We ran DFT (r2SCAN) on Al₁₁Zr₄Sc₉ in No. 65 and found that its energy above hull is 84 meV/atom, its cohesive energy is 4.50 eV/atom, its states at Fermi level is 0.58 per eV per atom, its unenhanced Sommerfeld coefficient is 32.9 mJ/(mol K²) and its density is 3.74 g/cm³. We ran Eliashberg theory (on r²SCAN's linear response, with PBEsol's spin-orbit correction) on L12 Sn₃La (spin-orbit: if heavy) and found that its superconducting temperature by isotropic Eliashberg theory is 6.0 K, its superconducting temperature by anisotropic Eliashberg theory in r2SCAN, with any correction for spin-orbit coupling is 6.1 K, its electron-phonon coupling λ is 1.09, its logarithmic mean energy of the phonons that couple in r2SCAN, with any correction for spin-orbit coupling is 7.6 meV, its Sommerfeld coefficient γ in r2SCAN, with any correction for spin-orbit coupling is 12.38 mJ/(mol K²) and its London penetration depth without defects in r2SCAN, with any correction for spin-orbit coupling is 42 nm. Measurements on it find a superconducting temperature of 6.02 K (L1_2), an electron–phonon coupling constant of 0.8 (by McMillan's formula, experimental value quoted from Toxen et al.) and a Sommerfeld coefficient of 11.6 mJ/(mol K²). We ran PBEsol+DMFT on Cr₃Ge in No. 225 (ε_biax = +1% in the (111) plane, all other strains zero) and found that its electronic heat capacity coefficient γ is 16.988 mJ/(mol K²). When Cu₆AgLa₄S₁₀ in No. 2 is calculated with DFT (r2SCAN), the energy above hull is 15 meV/atom, the cohesive energy is 4.75 eV/atom, the states at Fermi level is 0.44 per eV per atom, the unenhanced Sommerfeld coefficient is 21.8 mJ/(mol K²) and the density is 5.50 g/cm³. When Al₃Ni₂ in No. 139 is calculated with PBEsol+DMFT, the electronic heat capacity coefficient γ is 2.990 mJ/(mol K²). When Sc2Os3Ge in P63/mmc (element: Ge) is calculated with a learned potential, harmonic, on a structure that the potential relaxed and DFT didn't, the ratio of the lowest phonon gap's upper edge to its lower (1 if there is no gap) by a learned potential is 1.12, the zero-point energy by a learned potential is 28.7 meV per atom, the vibrational entropy at 298 K by a learned potential is 214.8 J/(mol K), the mean frequency of Ge's vibrations by a learned potential is 177 cm⁻¹ and the root-mean-square displacement of Ge along one axis at 298 K by a learned potential is 0.080 Å. We ran DFT (r2SCAN) on Ir₄Ca₃Ge₁₃ in No. 223 and found that its energy above hull is 35 meV/atom, its cohesive energy is 4.68 eV/atom, its states at Fermi level is 0.34 per eV per atom, its unenhanced Sommerfeld coefficient is 16.2 mJ/(mol K²), its density is 8.23 g/cm³ and its formation energy with spin-orbit coupling is -0.411 eV/atom. When SnAg₅Pd₆ in No. 10 is calculated with DFT (r2SCAN), the cohesive energy is 3.72 eV/atom, the states at Fermi level is 0.22 per eV per atom, the unenhanced Sommerfeld coefficient is 6.2 mJ/(mol K²), the density is 11.03 g/cm³ and the formation energy with spin-orbit coupling is -0.201 eV/atom.